First-principles data

formula & symmetry & system & theory & remark & result & experiment \\
\hline
PtSi & Cmcm & - & PBEsol with spin–orbit coupling & - & free-carrier plasma frequency 3.0 eV; Fermi velocity v$_F$ (rms) 0.55 ×10⁶ m/s; spin-summed Fermi-level DOS 0.18 per eV per atom; electron–phonon mass-enhancement parameter λ 0.20; transport e-ph coupling strength (λ$_{tr}$) 0.20; phonon energy at which the cumulative transport electron-phonon coupling reaches half its total 11 meV & PtSi (Pnma): plasma energy = 3.69 eV (film, IR ellipsometry) \\
monoclinic Cu$_2$GeS$_3$ & - & missing germanium atom & r2SCAN with HSE06 band edges & - & unpaired electron number in the q = 0 state 0.00; unpaired electron number in the q = -2 state 0.00; unpaired electron number in the q = -3 state 1 & - \\
Al$_3$P$_2$As & Imm2 & (001) plane strained biaxially by +0.8% & PBEsol & without LO-TO splitting & highest optical phonon frequency at Γ 428 1/cm & - \\
CaZn2TeO6 & R3 & - & r²SCAN & - & mean on-site force constant Φ$_{ii}$ of Ca 158 N/m; mean on-site force constant Φ$_{ii}$ of Zn 142 N/m; mean on-site force constant Φ$_{ii}$ of Te 725 N/m; mean on-site force constant Φ$_{ii}$ of O 219 N/m & - \\
Zr$_2$NbIn & P4/mmm & - & MACE-MPA-0 (machine-learned potential) & - & formation energy from the elements -0.2 eV/atom & - \\
K$_3$Ce$_2$PuSe$_6$ & C2/m & - & r2SCAN+rVV10 shifted to the HSE06 gap & - & long-wavelength refractive index 2.08; high-frequency relative permittivity 4.34; index of refraction at 589 nm 2.15; birefringence in the long-wavelength limit 0.137; birefringence (λ = 589 nm) 0.168; energy at which direct absorption first reaches 1 per micrometre 2.83 eV & - \\
GdY2PdPt2In3 & Amm2 & - & r²SCAN & - & mean atoms-in-molecules (AIM) basin volume for Gd 17.5 Å3; mean atoms-in-molecules (AIM) basin volume for Y 15.5 Å3; mean atoms-in-molecules (AIM) basin volume for Pd 22.5 Å3; mean atoms-in-molecules (AIM) basin volume for Pt 28.8 Å3; mean atoms-in-molecules (AIM) basin volume for In 22.5 Å3 & - \\
K$_2$Cu$_2$ZrTe$_4$ & Fmm2 & - & r2SCAN+rVV10 & - & density 5.15 g/cc; decomposition energy (negative if stable) 98 meV atom⁻¹; energy of cohesion 3.67 eV/atom & - \\
Cs$_2$MoOS$_3$ & Pnma & - & r2SCAN+rVV10 & - & mean atoms-in-molecules (AIM) basin volume for Cs 36.7 Å3; mean atoms-in-molecules (AIM) basin volume for Mo 13.8 Å3; mean atoms-in-molecules (AIM) basin volume for O 20.5 Å3; mean atoms-in-molecules (AIM) basin volume for S 34.8 Å3 & - \\
MgPt$_4$ & I4/m & - & r²SCAN & - & ε″ (interband, 3 eV) 14; ε″ (interband, 5 eV) 5.2 & - \\
AgZnAlF$_6$ & P$\bar{3}$1c & conduction electrons & r2SCAN with spin–orbit coupling & - & maximum PF/τ at room temperature 3.0 ×10¹⁰ W/(m K² s); maximum PF/τ at 900 K 17 ×10¹⁰ W/(m K² s) & - \\
Nb$_2$WPd & Cmmm & - & r²SCAN & - & shear modulus 72.0 GPa; Young's modulus (Y) 195 GPa; Poisson's ratio (μ) 0.35; density 12 g/cc; bulk modulus under hydrostatic loading 220 GPa; universal anisotropy index A^U 0.83 & - \\
Ba$_{12}$Ag$_6$Sn & Im$\bar{3}$ & - & r²SCAN & - & formation energy from the elements -0.3 eV/atom & - \\
KVCl$_2$F$_2$ & Cmmm & - & r2SCAN+U & - & formation energy from the elements -2.5 eV/atom & - \\
CeMgPt(10$\bar{1}$1) slab & P$\bar{6}$2m & half a plane of Ce termination above Mg & r²SCAN & - & γ$_{avg}$ 1.16 J m-2; average isotropic surface stress (positive = tensile) 1.1 N/m & - \\
Zr$_3$Cu$_2$Zn$_3$ & P$\bar{6}$2m & - & r²SCAN & - & ε″ (interband, 3 eV) 9.6; ε″ (interband, 5 eV) 7.7 & - \\
TiO$_2$ & P3$_1$21 & - & r²SCAN & - & hole effective mass in the ab plane 3.3 m_e; hole eff. mass (c direction) 2.3 m_e & TiO2 (anatase, I41/amd): hole mass = 0.8 m_e \\
SnClI & C2/m & - & LDA & - & computed band gap E$_g$ 1.8 eV & - \\
SnS$_2$ & Fd$\bar{3}$m & tin self-interstitial & r2SCAN with HSE06 band edges & further charges may be stable & transition level ε(+4/+2) measured from the VBM 0.75 eV; transition level ε(+4/+2) measured down from the CBM 1.33 eV & - \\
CsRb$_2$Au$_3$Bi$_2$ & R$\bar{3}$m & - & PBEsol & - & atomic volume 34 Å³ per atom & - \\
MgSnSe$_2$ & R$\bar{3}$m & - & r²SCAN & - & electron mass m* in the basal (ab) plane 0.39 m_e; conduction-band effective mass along c 0.20 m_e & - \\
SrSn$_2$ & P$\bar{3}$m1 & - & HSE06 & - & computed band gap E$_g$ 0.0 eV & - \\
YAu$_3$Al$_2$ & Cmmm & - & r²SCAN & - & mean atoms-in-molecules (AIM) basin volume for Y 16.1 Å3; mean atoms-in-molecules (AIM) basin volume for Au 25.3 Å3; mean atoms-in-molecules (AIM) basin volume for Al 10.3 Å3 & - \\
Ba$_3$Sc$_2$O$_6$ & I4/mmm & - & SCAN+rVV10 & - & effective mass of electrons 1.08 m_e & - \\